Computed values

When Li8SnGeO8 (Amm2) (+4.5% shear strain between [010] and [001]) is calculated with PBEsol, the hole mass (harmonic mean over directions) is 1.522 m_e, the median energy of the optical transitions is 9.080 eV, the energy relative to the unstrained cell is 2.618 meV/atom and the shear stress is 1.838 GPa.
We ran PBEsol on Ag2CdGeTeS3 (P1) and found that its hole mass (harmonic mean over directions) is 0.329 m_e and its energy of mixing from Ag2CdGeTe4 and Ag2CdGeS4 in the I-4 structure is 19.12 meV/atom.
When C6Cl4BrNO (P21) is calculated with LDA (remark: doubtful), the hole mass (harmonic mean over directions) is 4.834 m_e.
When CF2OS (P2_1/c, no. 14) is calculated with rVV10 (remark: doubtful), the hole mass (harmonic mean over directions) is 3.024 m_e.
We ran MVS on Ca2SnSe3 (P-3m1) and found that its hole mass (harmonic mean over directions) is 0.450 m_e.
We ran r2SCAN on CuAg3Se2 (Ibam, no. 72) (remark: doubtful) and found that its hole mass (harmonic mean over directions) is 1.024 m_e.
When CdZnC2N4 (P-3m1, no. 164) (3/3 SL) is calculated with PBEsol (remark: doubtful), the hole mass (harmonic mean over directions) is 0.693 m_e.
When Kr (Fm-3m, no. 225) (at 2 GPa) is calculated with LDA+SOC, the hole mass (harmonic mean over directions) is 1.300 m_e.
We ran r2SCAN on AuSc5S8 (F-43m, no. 216) and found that its hole mass (harmonic mean over directions) is 0.788 m_e.
We ran optPBE-vdW on andalusite (Al2SiO5) and found that its hole mass (harmonic mean over directions) is 3.234 m_e.
We ran r2SCAN+D3(BJ) on an ultrathin sheet of SrH2S2 (P-3m1, no. 164) (layer count 1) and found that its hole mass (harmonic mean over directions) is 0.878 m_e.
When MgCa2BaSi2O8 (P-3, no. 147) is calculated with TASK (remark: doubtful), the hole mass (harmonic mean over directions) is 3.723 m_e.
When InCdTlI2Br4 (C2, no. 5) is calculated with r2SCAN, the hole mass (harmonic mean over directions) is 0.877 m_e, the highest zone-centre vibration of the computed cell is 171.5 cm⁻¹ and the energy of mixing from TlCdInBr6 and TlCdInI6 in the P312 structure is -1.341 meV/atom.
We ran N12 on Sr3AsCl3 (Pm-3m) and found that its hole mass (harmonic mean over directions) is 0.392 m_e, its shear modulus (Hill average) is 22.06 GPa, its Young's modulus (Hill average) is 54.22 GPa, its elastic constant C11 is 79.45 GPa and its elastic constant C12 is 10.24 GPa.
We ran PBEsol on OsTaLiSi (F-43m, no. 216) and found that its hole mass (harmonic mean over directions) is 0.496 m_e, its shear modulus (Hill average) is 102.4 GPa, its Young's modulus (Hill average) is 265.1 GPa, its elastic constant C11 is 297.4 GPa and its elastic constant C12 is 174.7 GPa.
We ran TASK on MgHgZnTe3 (Cm) and found that its hole mass (harmonic mean over directions) is 0.318 m_e.
We ran LDA on 2H-WSe2 (P6_3/mmc, no. 194) (sheared by +1.12% between the [1-100] and [11-20] axes) and found that its hole mass (harmonic mean over directions) is 0.797 m_e, its energy relative to the unstrained cell is 0.636 meV/atom and its shear stress is 0.927 GPa. Experimentally, WSe2 (1H monolayer, P63/mmc) has a hole mass of 0.42 m_e (monolayer, doped, scanning SET compressibility).
When Pd2Ti2GeSi (R3m, no. 160) is calculated with PBEsol, the hole mass (harmonic mean over directions) is 0.877 m_e, the shear modulus (Hill average) is 58.66 GPa, the Young's modulus (Hill average) is 156.2 GPa, the elastic constant C11 is 247.8 GPa and the elastic constant C12 is 115.3 GPa.
When Zn2Ag3CuSi2S8 (P1, no. 1) (-1% axial strain in the [010] direction) is calculated with r2SCAN, the hole mass (harmonic mean over directions) is 0.886 m_e, the energy relative to the unstrained cell is 0.417 meV/atom and the uniaxial stress, positive in tension is -0.656 GPa.
We ran r2SCAN on InScY2Na4S8 (C2/m, no. 12) (in the Na4Y2ScInSe8 lattice) and found that its hole mass (harmonic mean over directions) is 0.634 m_e.
We ran rVV10 on C4H20Cl6Ir2O6 (P-1) (+1.6% biaxial strain in the (001) plane, other dimensions held) (remark: doubtful) and found that its hole mass (harmonic mean over directions) is 8.912 m_e.
We ran LDA on GaKO2 (Pna2_1, no. 33) (remark: doubtful) and found that its hole mass (harmonic mean over directions) is 3.988 m_e.
When Ga3B2As5 (Imm2) is calculated with MS0, the hole mass (harmonic mean over directions) is 0.174 m_e.
We ran LDA on SnKAs (P6_3mc, no. 186) (in the KSnSb lattice) (remark: doubtful: the gap is so narrow that the bands may be inverted) and found that its hole mass (harmonic mean over directions) is 0.315 m_e.